First-principles data

[LDA] B2 Co1 Fe2 in P4/mbm (remark: doubtful: it relaxed to a cell whose proportions differ from the given one's by over 8%): elastic stiffness coefficient c13 = 290.6 GPa, elastic stiffness coefficient c33 = 489.6 GPa, elastic stiffness coefficient c44 = 221.5 GPa, maximum spin magnetic moment on a single atom = 0.086 μB, Poisson's ratio (Hill) = 0.303, polycrystalline P-wave velocity = 8.189 km/s
[r2SCAN+D3(BJ)] Sr2SeI2 in R-3m: elastic stiffness coefficient c13 = 9.19 GPa, elastic stiffness coefficient c33 = 23.06 GPa, elastic stiffness coefficient c44 = 7.05 GPa, Poisson's ratio (Hill) = 0.258
[r2SCAN+D3(BJ)] ordered GaTe0.5Se0.5 in P3m1: elastic stiffness coefficient c13 = 9.76 GPa, elastic stiffness coefficient c33 = 35.60 GPa, elastic stiffness coefficient c44 = 9.99 GPa, Poisson's ratio (Hill) = 0.237
[HSE06+D3] C1 O2 in P42/mnm: elastic stiffness coefficient c13 = 5.40 GPa, elastic stiffness coefficient c33 = 11.08 GPa, elastic stiffness coefficient c44 = 6.40 GPa, Poisson's ratio (Hill) = 0.306 [experiment: C1 O2 (Pa-3): Poisson's ratio 0.26 (80 K)]